Calculated properties

When cubic GeInLa₂ [Fm-3m] is calculated with rMS-RPBEl, the volume is 28.5 Å³ per atom.

We ran r2SCAN meta-GGA on tetragonal O₄PtSn [I4₁md] and found that its volume is 11.5 Å³ per atom.

When trigonal AlF₄₈K₈Li₈Pb₇ [P312] is calculated with r2SCAN meta-GGA, the volume is 16.1 Å³ per atom.

We ran r2SCAN meta-GGA on orthorhombic Be₂Lu₃Si₃ [Cmcm] and found that its volume is 17.2 Å³ per atom.

When monoclinic CaNb₂O₇Tl₂ [C2/m] is calculated with r²SCAN+rVV10, the volume is 14.6 Å³ per atom.

We ran Stillinger-Weber (force field) on trigonal CdS₃TeZn₃ [P3m1] (under an applied pressure of 0.5 GPa) and found that its volume is 23.2 Å³ per atom.

When hexagonal Cl₃CoFr [P6₃/mmc] is calculated with r²SCAN+U+rVV10, the volume is 27.3 Å³ per atom.

When zincblende aluminum nitride (+3% [001] uniaxial strain) is calculated with PET-MAD-S 1.6 (machine-learned potential), the volume is 10.6 Å³ per atom. In the lab, unstrained AlN (P63mc) shows a volume of 10.43 Å³/atom (diffraction).

When trigonal BaCrF₆Na [P312] is calculated with r²SCAN+U, the volume is 16.1 Å³ per atom.

We ran r2SCAN meta-GGA on orthorhombic CuPt₂Sc [Pmmm] and found that its volume is 15.3 Å³ per atom.

We ran r2SCAN meta-GGA on Sr2MnO3 [C2/c] (+1% biaxial strain in the (001) plane) (remark: not the ground state) and found that its volume is 15.8 Å³ per atom.

When hexagonal AlAuB₄ [P6/mmm] is calculated with DFT (PBEsol), the volume is 9.4 Å³ per atom.

We ran r2SCAN meta-GGA on a random alloy of LaPt₀.₅Ru₁.₅ [Fd-3m] and found that its volume is 19.2 Å³ per atom.

We ran r²SCAN+rVV10 on orthorhombic BiCaIn [Cmcm] and found that its volume is 32.1 Å³ per atom.

When orthorhombic BiNb₅ [Cmmm] is calculated with HSE06 hybrid DFT, the volume is 18.7 Å³ per atom.

We ran r²SCAN+rVV10 on tetragonal MgSe₂Zn [P-4m2] and found that its volume is 24.2 Å³ per atom.